DFT results

Q: What does r²SCAN give for CaRu2PN in Cmcm?
A: The mean interband ε2 from 800 to 2500 nm is 33.

Task: estimate the r²SCAN result for marcasite-type OsSb2.
Answer: nearest neighbours (Os–Sb) 2.65 Å

Q: What does optB88-vdW give for a (110)-oriented surface of NbVMo3 intermetallic in Cmcm, #63 (slab thickness = 8.5 Å) (remark: doubtful: it includes the strain energy of another functional's geometry)?
A: The surface energy is 3.02 J/m².

Task: estimate the r²SCAN result for Pt5Ga2 intermetallic in Pnma, #62.
Answer: resistivity times mean free path along worst axis 35.0 ×10⁻¹⁶ Ω m²

Task: estimate the r²SCAN result for BaB2Se6 in Cmce.
Answer: density 4.55 g/cm³, energy above competing phases 4 meV/atom and cohesive energy 3.98 eV/atom

Q: What does r2SCAN+U and HSE06 give for Tl3VF6 in R-3m?
A: The strongest infrared line is 473 cm-1, the strongest infrared line's intensity is 1649 km/mol, the total infrared intensity is 3092 km/mol and the highest polar longitudinal frequency is 552 cm-1.

Task: estimate the PBEsol ΔSCF, scaled to measurement result for Li8Ba3Ca3Si4N12 in C2.
Answer: estimated energy of Ce³⁺'s lowest 4f-5d absorption 2.30 eV

Q: What does r²SCAN give for fluorite-type UN2?
A: The static dielectric constant is 65.5.

Q: What does GGA-PBEsol give for ZnGeO3 in Amm2, #38?
A: The static dielectric constant is 7.1.

Q: What does r²SCAN give for ZrRhZnAl in F-43m?
A: The reflectance (450 nm) is 51 %, the reflectance (550 nm) is 45 %, the reflectance (633 nm) is 49 % and the reflectance (650 nm) is 52 %.

Task: estimate the r2SCAN+rVV10 result for a bilayer with W0.25Mo0.75S2 on top of WSSe.
Answer: binding energy 18.02 meV/Å², spacing 3.50 Å and interface dipole 0.082 eV

Task: estimate the r2SCAN+rVV10 result for I4/mmm In(001) on I-43d Cu15Si4(110), fit 4.
Answer: work of separation 2.02 J/m², shortest distance across 2.54 Å and contact potential -0.326 eV

Task: estimate the r²SCAN result for platinum tin antimonide (Pt6SnSb) in P4/mmm, #123.
Answer: absorption of a small sphere in water (400 to 700 nm) 8.4 μm²/μm³ and absorption of a small sphere in water (700 to 1350 nm) 2.7 μm²/μm³

Task: estimate the r²SCAN result for Y3Pd2Ga7 intermetallic in Cmmm, #65.
Answer: volume 19.4 Å³ per atom

Task: estimate the r²SCAN result for ordered Hg0.5Zn0.5O in I-42d, #122.
Answer: mean Bader charge (Hg) 0.93 e, mean Bader charge (Zn) 1.30 e and mean Bader charge (O) -1.11 e

Q: What does HSE06+SOC give for holes in Ba2InSbS5 in Cmc21, #36?
A: The Seebeck coefficient at 600 K (doping 1e+18 per cm³) is 635 μV/K, the Seebeck coefficient at 600 K (doping 1e+19 per cm³) is 437 μV/K, the Seebeck coefficient at 600 K (doping 1e+20 per cm³) is 243 μV/K and the Seebeck coefficient at 600 K (doping 1e+21 per cm³) is 69 μV/K.